Calculations on MgZnO2 [P-4m2] with MACE-MPA-0 (machine-learned potential) yield a volume per atom of 12.3 Å³/atom.
Calculations on HfMoC2 [P-4m2] with AM05 yield a volume per atom of 13.8 Å³/atom.
With DFT-PBE, we obtain for Tb2RhSn2 [C2/m] (remark: 4f moments left out) a magnetic moment of 0.00 μB per atom.
With PBEsol on HSE06 bands + SOC, we obtain for SrGaSiH [P3m1] (-2% biaxial strain in the (0001) plane) a one-third of the trace of the electron mobility tensor at 300 K of 246.6 cm²/(V s), an average electron mobility in the strained plane at 300 K of 307.8 cm²/(V s), a 300 K electron mobility, perpendicular to the plane of strain of 124.2 cm²/(V s), a Tr(μh)/3 at T = 300 K of 222.2 cm²/(V s), a mean mobility of holes parallel to the strained plane at 300 K of 250.7 cm²/(V s) and a mobility of holes along the normal to the strained plane at T = 300 K of 165.3 cm²/(V s).
Calculations on a sheet of In5GaTe2Se4 with DFT-PBE (remark: doubtful: it includes the strain energy of another functional's geometry) yield a formation energy per atom of -0.45 eV/atom.
Calculations on an ultrathin sheet of BN [P-6m2] (3-layer) with DFT (LDA) yield a cleavage energy Ecl of 0.16 J/m².
With DFT-PBEsol, we obtain for Ga2AlP2N [Cm] a lowest zone-centre optic mode frequency (negative when imaginary) of 109.6 cm⁻¹, an average lattice thermal conductivity at 300 K of 25.61 W m-1 K-1 and an average κL at 300 K (isotopically pure) of 26.10 W m-1 K-1.
Calculations on Ru2TaSi [Fm-3m] with DFT-PBE yield a formation energy per atom of -0.45 eV/atom.
Calculations on BaNbF7 [R3] with DFT-r2SCAN yield a formation energy per atom of -3.74 eV/atom.
With GW (G0W0 from PBEsol), we obtain for Na2O [Fm-3m] a calculated band gap of 3.75 eV.
Calculations on rhombohedral BiAlO3 [R3c] with DFT-r2SCAN yield a bulk elastic modulus of 133 GPa.
In the lab, NaBO2 (R-3c) shows a volume of 11.08 Å³/atom (diffraction). Calculations on NaBO2 [R-3m] with DFT-r2SCAN yield a volume per atom of 13.3 Å³/atom.
With DFT-r2SCAN, we obtain for GaSb4As5 [Cm] an average distance from the Sb site to its 4 nearest neighbors of 2.984 Å.
Calculations on SrFeSi2O6 [I4/m] with r²SCAN+U yield a max. atomic moment of 3.44 μ_B, a magnetic polarization J of 0.00 T and a FM stabilisation energy against the most favourable competing order of -14 meV per magnetic atom.
With r²SCAN+rVV10, we obtain for B2SeS2 [P21/m] a formation energy per atom of -0.34 eV/atom.
With DFT-r2SCAN, we obtain for Be2AlVN4 [Pc] a calculated band gap of 3.01 eV.
With DFT-r2SCAN, we obtain for NaCd2SbTe [P-3m1] a volume per atom of 30.4 Å³/atom.
Calculations on the (110) surface of L10 PtZn [P4/mmm] (6.1 Å film) with DFT (LDA) yield a work function of 4.88 eV.
Calculations on Ba2YAg5S6 [C2/m] with DFT-HSE06 yield a calculated lowest direct bandgap of 2.38 eV, a mass density of 5.55 g/cm3 and an E_hull (compound itself excluded from the hull) of -6 meV/atom.
Calculations on ZrCoP [Pnma] (double counting: fixed, kelvin: 600) with PBEsol+DMFT at 600 K with a fixed double counting, paramagnetic yield a gap in the paramagnetic DMFT spectral function of 0.0 eV, a DMFT mass enhancement of 1.2, a coefficient of the T-linear electronic heat capacity per formula unit in DMFT of 1.0 mJ/(mol K²), a max. long-lived local moment mz (DMFT, PM phase) of 0.1 μ_B and a largest DMFT instantaneous on-site magnetic moment (z component) of 1.39 μ_B.
Experiment gives MgLa (Pm-3m) a volume of 31.05 Å³/atom (diffraction). Calculations on CsCl-type MgLa with DFT-r2SCAN yield a volume per atom of 31.4 Å³/atom.
With DFT-r2SCAN, we obtain for Lu2HfO5 [C2/c] a mass density of 9.32 g/cm3 and an atomisation energy per atom of 7.45 eV/atom.
With r²SCAN+rVV10, we obtain for K5CuSb2 [R-3m] a shear modulus G of 6 GPa and an elastic modulus of 16 GPa.
With DFT-PBE, we obtain for NiAl [P-6m2] (using the AgAl cell parameters) a lowest zone-centre optic mode frequency (negative when imaginary) of 104.6 cm⁻¹.
Calculations on Li3TlF6 [P-3c1] with DFT-HSE06 yield a calculated lowest direct bandgap of 5.56 eV.
Calculations on CrTh2VS6 [P21/m] with DFT-r2SCAN yield a mass density of 6.13 g/cm3 and an atomisation energy per atom of 5.61 eV/atom.
Calculations on HgF2 [Fm-3m] with DFT-PBEsol (remark: doubtful) yield a transverse elastic wave velocity in the polycrystal of 1.312 km s⁻¹ and an elastic Debye temperature θD of 183.1 K.
Calculations on cubic BAs [F-43m] (+0.8% biaxial strain in the (111) plane) with GFN1-xTB (tight binding) yield a CBM effective mass of 0.36 m_e.
With r²SCAN+U, we obtain for K2Co(SeO4)2·2H2O [P-1] a magnetic moment of 0.00 μB per atom.
With r²SCANh, we obtain for Ni3TeO6 [R-3] a magnetic moment of 0.00 μB per atom.
With r²SCAN+rVV10, we obtain for LiAlTe2 [Cc] a mass density of 4.04 g/cm3 and an atomisation energy per atom of 3.42 eV/atom.
With PET-OMAD-S (machine-learned potential), we obtain for Co3NiSi8 [Pm-3m] a volume per atom of 12.6 Å³/atom.